## barium cerium silver oxide BaCeAg<sub>2</sub>O<sub>4</sub> (C2/m), temperature: 300
Boltzmann equation in PET-OMat, on a structure that the potential relaxed and DFT didn't results
directionally averaged lattice contribution to the thermal conductivity at room temperature (MLFF + BTE): 4.18 W/m·K
MLIP-BTE average κ<sub>lat</sub> at room temperature with no isotope scattering: 4.19 W/m·K
average fractional linewidth Γ/ω at room temperature from the phonon BTE with an ML potential: 3.3 %
relative coherence contribution to the lattice thermal conductivity at room temperature (BTE, machine-learned potential): 4 %
τ<sub>4ph</sub>⁻¹/τ<sub>tot</sub>⁻¹ for heat-carrying phonons at room temperature (machine-learned potential, Boltzmann equation): 11 %
cutoff MFP giving half of the total lattice thermal conductivity at room temperature by the BTE with a machine-learned force field: 55.1 nm

## intermetallic LaNiPb (I4<sub>1</sub>md)
DFT (r2SCAN) results
calculated VBM–CBM gap: 0.00 eV

## L12 ScPd3 (Pm-3m)
DFT (LDA) results
elastic tensor component C<sub>44</sub>: 104.0 GPa
isotropic Poisson ratio (VRH): 0.319
isotropic aggregate V<sub>P</sub>: 5.332 km/s
polycrystalline transverse sound velocity: 2.750 km/s
θ<sub>D</sub> from elastic constants: 372.9 K

## ordered Mg<sub>0.5</sub>Zn<sub>0.5</sub>O(11-20) (P3m1), thickness t = 9.9 Å
PBE0@PBE results
calculated direct gap E<sub>g</sub>,dir: 4.512 eV
expt.: Mg0.5Zn0.5O (alloy, P63mc): band gap = 4.5 eV (film)

## potassium cobalt manganese fluoride K<sub>2</sub>CoMnF<sub>6</sub> (P4/mmm)
r2SCAN+U results
theoretical density: 3.61 g/cc
decomposition energy (negative if stable): 2 meV/atom

## rock-salt NaCl (Fm-3m)
DFT (LDA) results
atomic volume: 20.4 Å³/atom
expt.: volume = 21.99 Å³/atom (293 K, diffraction)

## intermetallic NiOsAl<sub>2</sub> (P4/mmm)
PET-OMAD-S (machine-learned potential) results
bulk modulus B: 197 GPa

## ZrNbSi2 (R-3m)
SevenNet-0 (machine-learned potential) results
remark: doubtful: it relaxed to a cell whose proportions differ from the given one's by over 8%
bulk modulus B: 143 GPa